Within r²SCAN, ZrTaAlC in No. 187 is found to have an energy above hull of 71 meV/atom, a cohesive energy of 6.88 eV/atom, a states at Fermi level of 0.40 per eV per atom, an unenhanced Sommerfeld coefficient of 3.76 mJ/(mol K²), a density of 8.27 g/cm³ and a formation energy with spin-orbit coupling of -0.671 eV/atom. Within r²SCAN, V₅Cr₄Al in No. 123 is found to have an energy above hull of 77 meV/atom, a cohesive energy of 4.12 eV/atom, a states at Fermi level of 0.84 per eV per atom, an unenhanced Sommerfeld coefficient of 19.7 mJ/(mol K²) and a density of 6.20 g/cm³. Within PBEsol+DMFT, CoPt3Cu2 in Pmm2 is found to have an electronic heat capacity coefficient γ of 64.98 mJ/(mol K²). melt-quenched amorphous Si₀.₇₄B₀.₂₆O₁.₈₇ was studied in r2SCAN+rVV10 (remark: a learned potential made the glass; the cells have voids), where its vibrational entropy at 300 K equals 1.65 k_B per atom and its zero-point energy equals 111 meV/atom. Within r²SCAN, Ni₃Zn₄ in No. 176 is found to have an energy above hull of 67 meV/atom, a cohesive energy of 3.01 eV/atom, a states at Fermi level of 0.48 per eV per atom, an unenhanced Sommerfeld coefficient of 7.91 mJ/(mol K²) and a density of 8.69 g/cm³. Li₄Tl₃Sn in No. 139 was studied in r²SCAN, where its energy above hull equals 15 meV/atom, its cohesive energy equals 2.25 eV/atom, its states at Fermi level equals 0.26 per eV per atom, its unenhanced Sommerfeld coefficient equals 4.88 mJ/(mol K²), its density equals 7.63 g/cm³ and its formation energy with spin-orbit coupling equals -0.298 eV/atom. Within r²SCAN, Pt₃Cu₂Al in No. 65 is found to have an energy above hull of 0.0 meV/atom, a cohesive energy of 5.31 eV/atom, a states at Fermi level of 0.31 per eV per atom, an unenhanced Sommerfeld coefficient of 4.38 mJ/(mol K²), a density of 14.98 g/cm³ and a formation energy with spin-orbit coupling of -0.548 eV/atom. Within r²SCAN, MgRhIr₂ in No. 44 is found to have an energy above hull of 0.0 meV/atom, a cohesive energy of 5.64 eV/atom, a states at Fermi level of 0.47 per eV per atom, an unenhanced Sommerfeld coefficient of 4.40 mJ/(mol K²), a density of 14.87 g/cm³ and a formation energy with spin-orbit coupling of -0.288 eV/atom. Within PBEsol+DMFT, Ni₃Sn in No. 59 is found to have an electronic heat capacity coefficient γ of 7.616 mJ/(mol K²). In the lab, Ni3Sn (P63/mmc) shows a Sommerfeld coefficient of 9 mJ/(mol K²) (from the heat capacity, on a polycrystal). Within PBEsol+DMFT, NiAg₂In in No. 139 (lattice parameters set to AuAg₂In values) is found to have an electronic heat capacity coefficient γ of 8.692 mJ/(mol K²). Within r²SCAN, Ba4LaBi3O12 in Im-3m is found to have an energy above hull of 68 meV/atom, a cohesive energy of 4.88 eV/atom, a states at Fermi level of 0.18 per eV per atom, an unenhanced Sommerfeld coefficient of 8.4 mJ/(mol K²), a density of 7.33 g/cm³ and a formation energy with spin-orbit coupling of -2.158 eV/atom. Within r2SCAN+rVV10, harmonic, Ag₂BeSnSe₄ in No. 82 is found to have a ratio of the lowest phonon gap's upper edge to its lower (1 if there is no gap) by r2SCAN of 1.21, a zero-point energy by r2SCAN of 31.0 meV per atom and a vibrational entropy at 298 K by r2SCAN of 312.8 J/(mol K). Within r2SCAN+rVV10, C2H6O2 in P212121 is found to have a vibrational entropy (50 K) of 11 J/(mol K), a vibrational entropy (100 K) of 32 J/(mol K), a vibrational entropy (200 K) of 68 J/(mol K), a vibrational entropy (298 K) of 96 J/(mol K), a vibrational entropy (600 K) of 174 J/(mol K) and a vibrational entropy (1000 K) of 257 J/(mol K). Within PBEsol+DMFT, TaV₂N in No. 12 is found to have an electronic heat capacity coefficient γ of 7.076 mJ/(mol K²). Hf₂Zr₄Ti in No. 12 was studied in r²SCAN, where its energy above hull equals 117 meV/atom, its cohesive energy equals 5.65 eV/atom, its states at Fermi level equals 1.37 per eV per atom, its unenhanced Sommerfeld coefficient equals 22.54 mJ/(mol K²), its density equals 8.20 g/cm³ and its formation energy with spin-orbit coupling equals 0.089 eV/atom. Within PBEsol+DMFT, Ru₂Al₃ in No. 139 is found to have an electronic heat capacity coefficient γ of 3.010 mJ/(mol K²). Within r²SCAN, ZnAlPSe in No. 160 is found to have a volume at 300 K of 21.65 Å³/atom, a density at 300 K of 3.88 g/cm³, a static bulk modulus of 78 GPa, a bulk modulus at 0 K of 76 GPa, a bulk modulus at 300 K of 75 GPa and a heat capacity at constant pressure at 300 K of 88.8 J/(mol K). Within r²SCAN, LaNi₂Ga in No. 166 is found to have an energy above hull of 3 meV/atom, a cohesive energy of 4.53 eV/atom, a states at Fermi level of 0.69 per eV per atom, an unenhanced Sommerfeld coefficient of 6.48 mJ/(mol K²) and a density of 7.43 g/cm³. Within r²SCAN, Ti3CoAl2C in Fd-3m is found to have an energy above hull of 16 meV/atom, a cohesive energy of 5.47 eV/atom, a states at Fermi level of 0.97 per eV per atom, an unenhanced Sommerfeld coefficient of 15.96 mJ/(mol K²) and a density of 4.84 g/cm³. Ba₂AuAl₄Ge₃ in No. 115 was studied in r²SCAN, where its energy above hull equals 103 meV/atom, its cohesive energy equals 3.80 eV/atom, its states at Fermi level equals 0.25 per eV per atom, its unenhanced Sommerfeld coefficient equals 5.9 mJ/(mol K²), its density equals 5.80 g/cm³ and its formation energy with spin-orbit coupling equals -0.455 eV/atom. Within PBEsol+DMFT, Ru₃Ga in No. 139 is found to have an electronic heat capacity coefficient γ of 14.616 mJ/(mol K²). Y2Ni3PdP4 in P-4m2 was studied in r²SCAN, where its energy above hull equals 45 meV/atom, its cohesive energy equals 5.02 eV/atom, its states at Fermi level equals 0.32 per eV per atom, its unenhanced Sommerfeld coefficient equals 7.6 mJ/(mol K²) and its density equals 6.54 g/cm³. Within r²SCAN, Fe₃GaAl₂ in No. 47 is found to have an energy above hull of 42 meV/atom, a cohesive energy of 4.17 eV/atom, a states at Fermi level of 0.22 per eV per atom, an unenhanced Sommerfeld coefficient of 3.06 mJ/(mol K²) and a density of 6.38 g/cm³. Zn₃MnTe₄ in No. 215 was studied in r2SCAN+rVV10, where its isochoric heat capacity (50 K) equals 84.0 J/(mol K), its isochoric heat capacity (100 K) equals 148.0 J/(mol K), its isochoric heat capacity (200 K) equals 184.0 J/(mol K), its isochoric heat capacity (298 K) equals 192.0 J/(mol K), its isochoric heat capacity (600 K) equals 197.6 J/(mol K) and its isochoric heat capacity (1000 K) equals 199.2 J/(mol K).